With PBEsol+DMFT, we obtain for ZrMoS₄ in Pmmn, orthorhombic (+1.2% uniaxial strain along [100]) an electronic heat capacity coefficient of 16.332 mJ/(mol K²). With r2SCAN+rVV10, we obtain for PdSn4Se3 in Pm an energy above the hull (EAH) of 116 meV/atom, a cohesive energy (E_coh) of 3.68 eV/atom, a DOS at the Fermi level of 0.19 per eV per atom, a bare electronic specific heat coefficient γ of 3.52 mJ/(mol K²), a volumetric mass density of 6.86 g/cm3 and a spin-orbit-corrected formation energy per atom of -0.367 eV/atom. Calculations on YAlN2 in C2/m with PET-OMAD-S (machine-learned potential) yield a minimum optical phonon frequency ω_min at the Γ point (imaginary modes negative) of 152.2 cm-1, a mean linear thermal expansivity at 300 K of 4.760 ppm/°C, an overall Grueneisen parameter (T = 300 K) of 0.824, a heat capacity Cp at 300 K of 73.52 J/(mol K) and a S_298.15 of 67.20 J/(mol K). With DFT-r2SCAN, we obtain for Sr2BiF2 in I4/mmm an energy above the hull (EAH) of 0.0 meV/atom, a cohesive energy (E_coh) of 4.49 eV/atom, a DOS at the Fermi level of 0.14 per eV per atom, a bare electronic specific heat coefficient γ of 1.65 mJ/(mol K²), a volumetric mass density of 5.89 g/cm3 and a spin-orbit-corrected formation energy per atom of -2.964 eV/atom. With PBEsol+DMFT, we obtain for ZrTiNbPd in Cmm2 an electronic heat capacity coefficient of 8.636 mJ/(mol K²). Calculations on YFeIrSi₂ in I4̄m2, tetragonal with PBEsol+DMFT yield an electronic heat capacity coefficient of 6.085 mJ/(mol K²). Calculations on HfCuGa in P6̄m2, hexagonal with DFT-r2SCAN yield an energy above the hull (EAH) of 18 meV/atom, a cohesive energy (E_coh) of 4.81 eV/atom, a DOS at the Fermi level of 0.20 per eV per atom, a bare electronic specific heat coefficient γ of 1.44 mJ/(mol K²), a volumetric mass density of 10.75 g/cm3 and a spin-orbit-corrected formation energy per atom of -0.448 eV/atom. With PBEsol+DMFT, we obtain for RhPb₂ in Fm3̄m, cubic an electronic heat capacity coefficient of 3.807 mJ/(mol K²). With DFT-r2SCAN, we obtain for CrPd2Cu in P4/mmm an energy above the hull (EAH) of 0.0 meV/atom, a cohesive energy (E_coh) of 4.04 eV/atom, a DOS at the Fermi level of 0.60 per eV per atom, a bare electronic specific heat coefficient γ of 5.64 mJ/(mol K²) and a volumetric mass density of 9.74 g/cm3. With DFT-r2SCAN, we obtain for GaAlS₃ in Cc, monoclinic a mean linear thermal expansivity at 300 K of 8.570 ppm/°C, an overall Grueneisen parameter (T = 300 K) of 0.562, a heat capacity Cp at 300 K of 107.80 J/(mol K) and a S_298.15 of 127.95 J/(mol K). Calculations on Sr₂AgAu₆Si in C2/m, monoclinic with DFT-r2SCAN yield an energy above the hull (EAH) of 103 meV/atom, a cohesive energy (E_coh) of 3.62 eV/atom, a DOS at the Fermi level of 0.36 per eV per atom, a bare electronic specific heat coefficient γ of 8.5 mJ/(mol K²), a volumetric mass density of 10.66 g/cm3 and a spin-orbit-corrected formation energy per atom of -0.460 eV/atom. With DFT-r2SCAN, we obtain for YCu₁₁Al in C2/m, monoclinic an energy above the hull (EAH) of 20 meV/atom, a cohesive energy (E_coh) of 4.02 eV/atom, a DOS at the Fermi level of 0.36 per eV per atom, a bare electronic specific heat coefficient γ of 10.9 mJ/(mol K²) and a volumetric mass density of 7.93 g/cm3. Calculations on Ta₂VNi in P4/mmm, tetragonal with PBEsol+DMFT yield an electronic heat capacity coefficient of 11.440 mJ/(mol K²). Calculations on Cs₂Cu₂IrO₆ in R3̄m, rhombohedral with DFT-r2SCAN yield an energy above the hull (EAH) of 76 meV/atom, a cohesive energy (E_coh) of 4.04 eV/atom, a DOS at the Fermi level of 0.38 per eV per atom, a bare electronic specific heat coefficient γ of 10.0 mJ/(mol K²), a volumetric mass density of 6.24 g/cm3 and a spin-orbit-corrected formation energy per atom of -1.023 eV/atom. With r2SCAN, harmonic, at constant volume, we obtain for Y4InN3 in P63/mmc a constant-volume heat capacity at 298 K (r2SCAN, harmonic approximation) of 172.8 J/(mol K). With PET-OMAD-S (machine-learned potential), we obtain for marcasite iron disulfide (FeS2) (at 4 GPa) a minimum optical phonon frequency ω_min at the Γ point (imaginary modes negative) of 200.2 cm-1, a mean linear thermal expansivity at 300 K of 6.376 ppm/°C, an overall Grueneisen parameter (T = 300 K) of 1.281, a heat capacity Cp at 300 K of 60.81 J/(mol K) and a S_298.15 of 50.88 J/(mol K). Experimentally, FeS2 (Pa-3) at ambient pressure has a linear thermal expansion coefficient of 12.5 10⁻⁶/K (powder, 298 to 773 K, neutron diffraction) and a Grüneisen parameter of 1.47 (derived from expansion, compressibility and heat capacity). Experimentally, FeS2 (Pnnm) at ambient pressure has a standard entropy of 53.91 J/(mol K) (298.15 K, evaluated compilation). Experimentally, FeS2 (marcasite, Pnnm) at ambient pressure has a heat capacity of 62 J/(mol K). With PBEsol+DMFT, we obtain for V₂MoO₆ in P4₂/mnm, tetragonal an electronic heat capacity coefficient of 25.641 mJ/(mol K²). Calculations on VMnFeIr in F4̄3m, cubic with DFT-r2SCAN yield an energy above the hull (EAH) of 94 meV/atom, a cohesive energy (E_coh) of 5.20 eV/atom, a DOS at the Fermi level of 0.40 per eV per atom, a bare electronic specific heat coefficient γ of 3.76 mJ/(mol K²), a volumetric mass density of 11.21 g/cm3 and a spin-orbit-corrected formation energy per atom of -0.282 eV/atom. Calculations on a-Ti₀.₃Ta₀.₂₃W₀.₁₅B₀.₃₂ with DFT-r2SCAN (remark: a learned potential made the glass) yield a lattice vibrational entropy at 300 K of 3.04 k_B per atom and a phonon zero-point energy of 53.7 meV/atom. Calculations on Sr₆Bi₂AsSe in P2₁/c, monoclinic with r2SCAN+rVV10 yield an energy above the hull (EAH) of 104 meV/atom, a cohesive energy (E_coh) of 3.58 eV/atom, a DOS at the Fermi level of 0.26 per eV per atom, a bare electronic specific heat coefficient γ of 6.1 mJ/(mol K²), a volumetric mass density of 4.85 g/cm3 and a spin-orbit-corrected formation energy per atom of -1.314 eV/atom. Calculations on MoMn₄SiC in Cmc2₁, orthorhombic with DFT-r2SCAN yield an energy above the hull (EAH) of 11 meV/atom, a cohesive energy (E_coh) of 4.61 eV/atom, a DOS at the Fermi level of 0.26 per eV per atom, a bare electronic specific heat coefficient γ of 4.27 mJ/(mol K²) and a volumetric mass density of 7.27 g/cm3. Calculations on Mg₃O₂S in Immm, orthorhombic with PET-MAD, harmonic, at constant volume, on a structure that the potential relaxed and DFT didn't yield a constant-volume heat capacity CV at 298 K (MLIP, harmonic approximation) of 118.2 J/(mol K). With DFT-r2SCAN, we obtain for Au₈In₂Al₃ in Cmmm, orthorhombic an energy above the hull (EAH) of 71 meV/atom, a cohesive energy (E_coh) of 3.54 eV/atom, a DOS at the Fermi level of 0.30 per eV per atom, a bare electronic specific heat coefficient γ of 9.2 mJ/(mol K²), a volumetric mass density of 12.43 g/cm3 and a spin-orbit-corrected formation energy per atom of -0.248 eV/atom. Calculations on WGe₂ (tungsten digermanide) in I4/mmm, tetragonal with DFT-r2SCAN yield an energy above the hull (EAH) of 127 meV/atom, a cohesive energy (E_coh) of 5.12 eV/atom, a DOS at the Fermi level of 0.19 per eV per atom, a bare electronic specific heat coefficient γ of 1.38 mJ/(mol K²), a volumetric mass density of 12.1 g/cm3 and a spin-orbit-corrected formation energy per atom of 0.148 eV/atom. In the lab, it shows a density of 12.1 g/cm³ (MoSi2 type, X-ray density, Ge-rich limit of homogeneity range, X-ray powder diffraction). With DFT-r2SCAN, we obtain for MnPdPt₂ in I4/mmm, tetragonal an energy above the hull (EAH) of 33 meV/atom, a cohesive energy (E_coh) of 5.11 eV/atom, a DOS at the Fermi level of 1.10 per eV per atom, a bare electronic specific heat coefficient γ of 10.36 mJ/(mol K²), a volumetric mass density of 15.31 g/cm3 and a spin-orbit-corrected formation energy per atom of -0.422 eV/atom. Calculations on CrTiS₄ in P2/m, monoclinic with r2SCAN+rVV10 yield an energy above the hull (EAH) of 90 meV/atom, a cohesive energy (E_coh) of 4.61 eV/atom, a DOS at the Fermi level of 0.37 per eV per atom, a bare electronic specific heat coefficient γ of 5.16 mJ/(mol K²) and a volumetric mass density of 3.34 g/cm3. With r2SCAN+U, we obtain for RbVF₄·2H₂O in C2/c, monoclinic a Cv (T = 50 K) of 48 J/(mol K), a Cv (T = 100 K) of 95 J/(mol K), a Cv (T = 200 K) of 154 J/(mol K), a Cv (T = 298 K) of 187 J/(mol K), a Cv (T = 600 K) of 233 J/(mol K) and a Cv (T = 1000 K) of 258 J/(mol K). Calculations on CaIn₂ in P6₃/mmc, hexagonal with DFT-r2SCAN yield a vibrational entropy at 50 K of 17.7 J/(mol K), a vibrational entropy at 100 K of 49.5 J/(mol K), a vibrational entropy at 200 K of 94.5 J/(mol K), a vibrational entropy at 298 K of 123.0 J/(mol K), a vibrational entropy at 600 K of 174.3 J/(mol K) and a vibrational entropy at 1000 K of 212.4 J/(mol K). With PBEsol+DMFT, we obtain for LaMn₂Ga₂C in P4/mmm, tetragonal an electronic heat capacity coefficient of 72.06 mJ/(mol K²). With DFT-r2SCAN, we obtain for K₂Y₄Cu₄Se₉ in C2/m, monoclinic a vibrational entropy at 50 K of 95 J/(mol K), a vibrational entropy at 100 K of 285 J/(mol K), a vibrational entropy at 200 K of 564 J/(mol K), a vibrational entropy at 298 K of 743 J/(mol K), a vibrational entropy at 600 K of 1068 J/(mol K) and a vibrational entropy at 1000 K of 1307 J/(mol K). Calculations on ScPt₃Zn₂ in P3̄m1, trigonal with DFT-r2SCAN yield an energy above the hull (EAH) of 76 meV/atom, a cohesive energy (E_coh) of 4.85 eV/atom, a DOS at the Fermi level of 0.46 per eV per atom, a bare electronic specific heat coefficient γ of 6.54 mJ/(mol K²), a volumetric mass density of 13.77 g/cm3 and a spin-orbit-corrected formation energy per atom of -0.808 eV/atom. Calculations on magnesium scandium sulfide thiospinel (MgSc2S4) with r2SCAN, quasi-harmonic to first order, at constant pressure, with the electrons' part, if any yield a r2SCAN isobaric heat capacity at 300 K of 156.8 J/(mol K).